crystal	space group	system	method	average volume per atom [Å³/atom]	lab value
WCoB	Pnma, No. 62	-	DFT (r2SCAN)	10.1	volume 10.20 Å³/atom (diffraction)
C2H6Br2SSe	P21/c, No. 14	under an applied pressure of 1 GPa	rVV10	14.1	C2H6Br2SSe (P21/c) at ambient pressure: volume 14.88 Å³/atom (100 K, diffraction)
CI4	I-42m, No. 121	-	r2SCAN+D3(BJ)	37.4	-
ZrTe2	R-3m, No. 166	-	DFT (LDA)	29.2	-